Simulation summary

Calculations on AlN (F-43m) with DFT (PBE) (remark: doubtful) yield a directionally averaged hole effective mass (harmonic mean) of 0.667 m0.
Calculations on Sc2In3AlN6 (P2/m) with DFT (PBE) (remark: doubtful) yield a directionally averaged hole effective mass (harmonic mean) of 0.665 m0.
Calculations on BPS4 (I-4, tetragonal) with r2SCAN meta-GGA yield a directionally averaged hole effective mass (harmonic mean) of 0.557 m0.
Calculations on calcite CaCO3 (R-3c) (-1.5% uniaxial strain along [0001]) with DFT-LDA yield a directionally averaged hole effective mass (harmonic mean) of 2.319 m0.
With SCAN, we obtain for wurtzite BP (P6_3mc, hexagonal) (ε_biax = +2.4% in the (11-20) plane, all other strains zero) a directionally averaged hole effective mass (harmonic mean) of 0.355 m0, a strain-induced change in total energy of 17.51 meV atom⁻¹ and a mean in-plane normal stress in the tension-positive convention of 10.47 GPa.
With PBEsol+D3(BJ), we obtain for ordered In0.75Ga0.25P (R3m, rhombohedral) (ε_biax = -2.4% in the (0001) plane, all other strains zero) a directionally averaged hole effective mass (harmonic mean) of 0.188 m0, a strain-induced change in total energy of 15.62 meV atom⁻¹ and a mean in-plane normal stress in the tension-positive convention of -4.628 GPa.
Calculations on c-BN with DFT (PBE) yield a directionally averaged hole effective mass (harmonic mean) of 0.520 m0.
Calculations on SrCaHf2O6 (P4mm) with DFT (PBEsol) (remark: doubtful) yield a directionally averaged hole effective mass (harmonic mean) of 1.775 m0.
With r2SCAN meta-GGA, we obtain for hexagonal ZnS a directionally averaged hole effective mass (harmonic mean) of 0.475 m0. In experiments on it, the hole mass is 1.4 m_e (along c, top).
Calculations on LaYAl2O6 (R32, rhombohedral) ([0001] axis strained uniaxially by -1.2%) with vdW-DF-cx yield a directionally averaged hole effective mass (harmonic mean) of 0.979 m0.
Calculations on CaCdF4 (Pmmn, orthorhombic) with GLLB-SC (remark: doubtful) yield a directionally averaged hole effective mass (harmonic mean) of 3.500 m0.
With rev-vdW-DF2, we obtain for ordered Hf0.5Ti0.5O2 (C2/m, monoclinic) (ε_biax = +1.6% in the (001) plane, all other strains zero) (remark: doubtful) a directionally averaged hole effective mass (harmonic mean) of 2.030 m0.
With DFT (PBEsol), we obtain for Ba2AsCl (R-3m, rhombohedral) (lattice fixed to that of Ba2PCl) (remark: doubtful) a directionally averaged hole effective mass (harmonic mean) of 1.033 m0.
With PBEsol+U, we obtain for BaCu2O2 (I4/mmm) (remark: doubtful) a directionally averaged hole effective mass (harmonic mean) of 0.787 m0.
Calculations on CaCN2 (R-3m, rhombohedral) (lattice fixed to that of CdCN2) with r2SCAN meta-GGA yield a directionally averaged hole effective mass (harmonic mean) of 0.788 m0.